Computed values

Sc8CoAl3 in P63mc / DFT-r2SCAN (remark: metallic, and in good metals electrons carry most of the heat) / Pugh ratio (K/G): 1.47 / v_l: 6.38 km/s / transverse wave speed c_T: 3.81 km/s / average sound velocity: 4.22 km/s / T_D: 458 K / κ_L,min: 1.0 W m-1 K-1
BaPd2Bi in Pmmn / r2SCAN+rVV10 / shear modulus: 15.6 GPa / Young's modulus E: 42.3 GPa / Poisson's ratio: 0.36 / calculated density: 8.84 g/cm3 / modulus of hydrostatic compression: 48.2 GPa / A_U: 1.4
Ta₄Co₅As₅ in I4̄, O-for-As substitution, site 2c at 0 0.5 0.25 / r2SCAN with HSE06 band edges / (0/+) defect level above the top of the valence band: 0.79 eV / (0/+) defect level below the bottom of the conduction band: 1.10 eV / (-/0) defect level above the top of the valence band: 0.93 eV / (-/0) defect level below the bottom of the conduction band: 0.96 eV / (2-/-) defect level above the top of the valence band: 1.73 eV / (2-/-) defect level below the bottom of the conduction band: 0.15 eV
AcGaNpO₆ in P312 / r2SCAN+U / μ_0M_s: 0.087 T
Hg2CdZnSe4 in I-42m / r2SCAN+rVV10 / shear modulus: 16 GPa / Young's modulus E: 44 GPa
MoPd₆Au in P4/mmm / DFT-r2SCAN / Mo 4d PDOS at E_F (states/eV/Mo atom): 1.21 / Pd 4d PDOS at E_F (states/eV/Pd atom): 0.33 / Au 5d PDOS at E_F (states/eV/Au atom): 0.24
BiRhO₃ in Cmcm / DFT-r2SCAN / hull distance: 1 meV atom⁻¹ / cohesion energy: 4.35 eV/atom / calculated density: 9.81 g/cm3 / DFT+SOC formation energy: -1.014 eV/atom
AgPt in P4/nmm, 2 + 2 superlattice / DFT-PBEsol / c-axis resistivity scaling figure of merit (ρ_0λ): 17.21 10⁻¹⁶ Ω m²
Zr₂O₃ in P4̄m2 / DFT-r2SCAN / magnetization M: 0.00 μ_B/atom
o-Zr₃N₄, (N_Zr + Zr_N) defect complex, charge: 0 / DFT-r2SCAN (remark: ends as another defect, in which an exchanged atom lies far from the site that it was given) / site-exchange energy for two neighboring atoms: 10.94 eV
Cs2S in Pnma, at 300 K / r2SCAN+rVV10 / lattice thermal conductivity: 0.52 W m-1 K-1 / lattice thermal conductivity without isotope scattering: 0.52 W m-1 K-1 / phonon thermal conductivity for a grain size of 100 nm: 0.46 W m-1 K-1 / lattice heat diffusivity: 0.50 mm²/s / constant-volume heat capacity: 1.04 MJ/(m³ K) / heat-capacity-weighted anharmonic linewidth (% of frequency): 5.5
HfAl₂ in I4₁/amd / DFT-r2SCAN / DOS(E_F): 0.24 per eV per atom
Ti₄AlSiN₂ in P6̄m2 / r2SCAN+rVV10 / near-Fermi-level density of states (DOS, window half-width ≈ 0.2 eV): 0.435 states/eV per atom
MgZnO₂ in Pmn2₁, +1.6% biaxial strain in the (001) plane / DD-r2SCANH / calculated lowest direct bandgap: 4.704 eV [experimental value: MgZnO2 (alloy, P63mc): band gap = 4.5 eV (film)]
ZrNiAg₂ in Cmcm / DFT-r2SCAN / calculated density: 8.95 g/cm3 / energy above the convex hull of competing phases: 15 meV atom⁻¹ / cohesion energy: 4.23 eV/atom / D(E_F): 0.51 per eV per atom
Ga₂O₃(100) [C2/m] covered by InGaP₂(100) [P4̄m2] [zincblende (110)] / r2SCAN+rVV10 / separation work: 0.568 J m-2 / shortest interatomic distance across the interface: 2.29 Å / dipole potential step across the interface: -0.0989 eV
MgB₂O₄ in Pbcn / DFT-r2SCAN / calculated bandgap: 5.88 eV
KMoSbO₆ in Ima2 / DFT-r2SCAN / energy spacing of the two uppermost valence bands: 0.08 eV
SrTiN2 in P4/nmm, self-trapped hole / DFT-r2SCAN (remark: no self-trapped carrier was found) / self-trapping energy E_ST: 0.00 eV
β-Ga₂O₃ in C2/m / evGW0@r2SCAN / calculated bandgap: 4.72 eV [experimental value: band gap = 4.8 eV]
Ga₂Te₅(121) [I4/m] covered by HoTe(100) [Fm3̄m] / r2SCAN+rVV10 / shortest interatomic distance across the interface: 2.82 Å / dipole potential step across the interface: -1.28 eV
Ge₂S₃ in Pnma, at 600 K / r2SCAN+rVV10 / frequency below which phonons contribute 50% of κ_L: 60 cm-1 / frequency below which phonons contribute 90% of κ_L: 148 cm-1
Rb₂SiF₆ in Fm3̄m, on the lattice of Cs2SiF6 / DFT-PBEsol / wavenumber of the lowest-lying optical phonon at the Brillouin zone centre (negative if imaginary): -36.95 cm-1 / average high-frequency dielectric constant: 1.826 / static refractive index n(0) averaged over directions: 1.351 / birefringence Δn (n_e − n_o): 0.000 [experimental value: unstrained Rb2SiF6 (Fm-3m): refractive index = 1.3534 (at 589 nm)]
BaSrZr₂O₆ in Cmmm, n-type carriers / HSE06 with spin–orbit coupling / maximum PF/τ at 300 K with a Seebeck coefficient of at least 100 μV/K in magnitude: 7.5 ×10¹⁰ W/(m K² s) / maximum PF/τ at 600 K with a Seebeck coefficient of at least 100 μV/K in magnitude: 28 ×10¹⁰ W/(m K² s)
Co₂AlSn₂ in P3̄m1 / DFT-HSE06 / cell volume per atom: 15.5 Å^3/atom
MgScPdZn in Imm2 / DFT-HSE06 (remark: doubtful: it includes the strain energy of another functional's geometry) / enthalpy of mixing ΔH_mix from the Fm3̄m end members Sc₂PdZn and Mg₂PdZn: -18.81 meV atom⁻¹
Zr₃AuZn₂ in P4/mmm / DFT-r2SCAN / density of states at the Fermi energy including spin-orbit interaction: 0.76 per eV per atom
delafossite AgAlO₂ in R3̄m, at 3 GPa / LC-ωPBE / calculated lowest direct bandgap: 9.089 eV
Tb₃Ir₃Ga₈ in Immm / DFT-r2SCAN / Tb 5d PDOS at E_F (states/eV/Tb atom): 0.55 / Ir 5d PDOS at E_F (states/eV/Ir atom): 0.50 / Ga 4s PDOS at E_F (states/eV/Ga atom): 0.029 / Ga 4p PDOS at E_F (states/eV/Ga atom): 0.29
NiV₂O₆ in P1̄ / r2SCAN+U / C45: -14.0 GPa / C46: 7.0 GPa / C56: -3.8 GPa
Na₂Mn₂O₃ in P4₃2₁2 / r2SCAN+U / Pugh ratio (K/G): 2.78 / v_l: 5.48 km/s / transverse wave speed c_T: 2.70 km/s / average sound velocity: 3.03 km/s / T_D: 380 K / κ_L,min: 1.1 W m-1 K-1
CaZnAl in C2/m / DFT-r2SCAN / C46: 12.8 GPa